Li3O2PS2 (P21/c, #14); DFT-r2SCAN; volume 13.9 Å3/atom
SrAl2O4 (P63); DFT-r2SCAN; volume 13.7 Å3/atom [experiment: volume = 13.96 Å³/atom (diffraction)]
MgO, +2% biaxial strain parallel to (111); PBE+D3(BJ); volume 9.6 Å3/atom [experiment: unstrained MgO (Fm-3m): volume = 9.35 Å³/atom (300 K, diffraction)]
Cs2AgBiBr6 (Fm-3m); HSEsol; volume 35.1 Å3/atom
MnCrO3 (R3); r²SCAN+U; volume 9.9 Å3/atom
CdCl4Na2 (I-42d, #122); DFT-r2SCAN; volume 25.6 Å3/atom
Bi3Ca4Sb (Pm-3m, #221); DFT-r2SCAN; volume 34.0 Å3/atom
zircon-type LuPO4 (I41/amd), at 3 GPa; PET-OMAD-S (machine-learned potential); volume 11.3 Å3/atom [experiment: LuPO4 (I41/amd) at ambient pressure: volume = 11.44 Å³/atom (298 K, diffraction)]
LiGaS2 (I-42d); DFT-r2SCAN; volume 20.0 Å3/atom [experiment: LiGaS2 (Pna21): volume = 19.90 Å³/atom (diffraction)]
Al2Ir3Sr (P6/mmm, #191); DFT-r2SCAN; volume 17.6 Å3/atom
O2Sn (P42/nmc, #137); optB86b-vdW; volume 11.6 Å3/atom [experiment: O2Sn (P42/mnm): volume = 11.92 Å³/atom (diffraction)]
BiCrO4 (I41/amd); DFT-r2SCAN; volume 14.1 Å3/atom
HNaSe (P21/m, #11); r²SCAN+rVV10; volume 18.8 Å3/atom
H4K3Rb (Pm-3m, #221); DFT-PBEsol; volume 23.1 Å3/atom
F6LiMnTl (P312, #149); r²SCAN+U; volume 12.7 Å3/atom
B2CsO6Pa (Pmn21, #31); DFT-r2SCAN; volume 17.2 Å3/atom